First-principles data

HSE06 gives Hf6NO [R-3] a V/N of 17.4 Å^3/atom. r²SCAN gives magnesium orthotellurate (Mg3TeO6) [R-3] a self-trapping energy of the electron polaron of 0.49 eV, a depth of the electron polaron state below the conduction band minimum of 2.05 eV and a self-trapping energy of a metal- or metalloid-centered electron polaron of 0.49 eV. HSE06 gives neutral B at an interstitial site in ScPtZn [Cmcm] (36-atom cell) a D(E) averaged from about 0.4 eV below to about 0.4 eV above EF of 0.389 states/eV per atom. PBEsol+DMFT predicts that Co2IrZn [P4/mmm] has a largest long-lived d-shell local moment in the paramagnetic state of 1.272 Bohr magnetons, a highest instantaneous on-site magnetic moment of the d electrons of 1.750 Bohr magnetons and an effective mass enhancement of 3.538. r²SCAN with HSE06 band edges gives the N self-interstitial in Mg3WN4 [Pmn21] (remark: further charges may be stable) a transition level ε(3+/2+) measured down from the CBM of 4.75 eV, a transition level ε(2+/1+) measured from the VBM of 0.55 eV, a transition level ε(2+/1+) measured down from the CBM of 4.28 eV, a transition level ε(1+/0) measured from the VBM of 1.34 eV and a transition level ε(1+/0) measured down from the CBM of 3.49 eV. In the lab, unstrained CuWO4 (P-1) shows a volume of 11.10 Å³/atom (diffraction). PET-OMat-S (machine-learned potential) gives monoclinic wolframite-type copper(II) tungstate [P2/c] (+2% biaxial strain in the (010) plane) (remark: not the ground state) a V/N of 11.7 Å^3/atom. r²SCAN predicts that HfPdGa2 [P4/mmm] has an unscreened Drude plasma energy of 5.84 eV, a minimum Drude plasma frequency over polarization directions of 5.33 eV, a position of the lowest plasmon resonance of 15.02 eV, a LSPR quality factor −ε′/ε″ (λ = 633 nm) of 0.10, a solar absorptance of an opaque sample of 41 % and a visible light transmission (VLT) through a 10 nm film of 28 %. r²SCAN predicts that HfTi2Ir [Immm] has a partial DOS of Hf 5d states at EF per eV and Hf atom of 0.43, a partial DOS of Ti 3d states at EF per eV and Ti atom of 0.78 and a partial DOS of Ir 5d states at EF per eV and Ir atom of 0.36.